compound; symmetry; case; measured; functional; remark; result
SrBi2Al2O7; R32; -; -; r2SCAN meta-GGA; -; "powder SHG coefficient 2.95 pm/V; largest nonlinear optical coefficient d with fundamental and second harmonic polarised in the same direction 4.27 pm/V; Miller's rule coefficient Δ 0.205 pm/V"
Y6In2O; Fm-3m; -; -; r2SCAN meta-GGA; -; "number of electrons in occupied 2p states per O atom 4.9; centre of gravity of the occupied O 2p states with respect to the Fermi energy -6.21 eV"
GdOI; P4/nmm; -; -; r²SCAN+rVV10; -; "distance to the convex hull 0.0 meV/atom; cohesive energy 5.86 eV per atom; calculated density 6.90 g cm⁻³; formation energy with SOC -2.986 eV per atom"
Cu2AlSeS2; Cc; -; -; r2SCAN meta-GGA; -; formation energy -0.69 eV per atom
Pd4Ag3Sn; I4/mmm; -; -; r2SCAN meta-GGA; -; "average Bader charge of Pd -0.25 e; average Bader charge of Ag 0.08 e; average Bader charge of Sn 0.77 e"
Ir2Si contact on Si (111), with Te segregation; -; -; -; r2SCAN meta-GGA; -; interfacial energy 0.13 J m⁻²
NaAgCdSnS4; I-4, #82; -; -; DD-r²SCANH+SOC; -; calculated minimum direct band gap 2.539 eV
intermetallic Zr2Pt2GaBi; I-42d, #122; -1% biaxial strain in the (110) plane; -; r²SCAN+D3(BJ)-ATM; -; electron band mass 0.85 m₀
Y6CrSi2S14; P1, #1; -; -; HSE06 hybrid DFT; -; calculated minimum direct band gap 1.73 eV
bixbyite In2O3; Ia-3, #206; -; electronic permittivity = 4.5, refractive index = 2.0778 (at 643.8 nm, minimum-deviation prism); DFT (PBEsol); doubtful; "direction-averaged optical dielectric constant 4.912; isotropically averaged refractive index n(λ → ∞) 2.216"
Ge3Si13; P1, #1; N incorporated on the Ge sublattice (NGe), site 1a at 0 0 0; -; r²SCAN with HSE06 band edges; -; "(+/0) CTL above the VBM 0.08 eV; (+/0) CTL below the CBM 1.03 eV; (0/−) CTL above the VBM 0.84 eV; (0/−) CTL below the CBM 0.26 eV"
Zn3In2Se6 (zinc indium selenide); R3, #146; +2.25% uniaxial strain along [11-20]; -; PBEsol+D3(BJ); -; calculated band-gap energy 0.81 eV